DFT results

According to DFT-r2SCAN, Al<sub>2</sub>BAs<sub>3</sub> in I-4m2 has a computed E<sub>gap</sub> of 1.14 eV. According to DFT-HSE06, hafnium oxysulfide in P2<sub>1</sub>3 has a computed E<sub>gap</sub> of 3.99 eV. At the DFT-HSE06 level, Cs4NiSn4 in C2/c shows a computed E<sub>gap</sub> of 0.62 eV. At the DFT-HSE06 level, KNa<sub>3</sub>Si<sub>4</sub> in Cc shows a computed E<sub>gap</sub> of 1.67 eV. At the DFT-PBEsol level, Sr3NSb in Pm-3m (on the lattice of Ca3NSb) shows a computed E<sub>gap</sub> of 0.00 eV. At the revTPSS level, ScAg<sub>2</sub>Cd in Fm-3m shows a computed E<sub>gap</sub> of 0.00 eV. At the DFT-HSE06 level, CaAl2Si2-type BaCd<sub>2</sub>As<sub>2</sub> shows a computed E<sub>gap</sub> of 1.10 eV. When it is measured, the band gap is 0.73 eV (powder, photoluminescence). According to DFT-HSE06, GeSi in Pmma has a computed E<sub>gap</sub> of 0.89 eV. In the lab, Si0.5Ge0.5 (alloy, amorphous) shows an optical gap of 1.43 eV (film, hydrogenated a-Si,Ge:H, about 50 at.% Ge, magnetron sputtered, Tauc plot). According to DFT-HSE06, RbKCu<sub>2</sub>H<sub>4</sub> in C2 has a computed E<sub>gap</sub> of 2.48 eV. At the DFT-r2SCAN level, CoPtCu<sub>2</sub> in Pmmm shows a computed E<sub>gap</sub> of 0.00 eV. According to DFT-HSE06, cubic perovskite cesium strontium fluoride has a computed E<sub>gap</sub> of 8.39 eV. According to DFT-HSE06, CsIrO<sub>4</sub> in C2/c has a computed E<sub>gap</sub> of 1.85 eV. At the DFT-r2SCAN level, TaNiPt in I4mm shows a computed E<sub>gap</sub> of 0.00 eV. At the r2SCAN+U level, CrGeO3 in P21/c shows a computed E<sub>gap</sub> of 0.64 eV. At the DFT-r2SCAN level, U4Se3S5 in Pm shows a computed E<sub>gap</sub> of 0.24 eV. At the DFT-r2SCAN level, K<sub>2</sub>Li<sub>2</sub>SiO<sub>4</sub> in P-1 shows a computed E<sub>gap</sub> of 4.92 eV.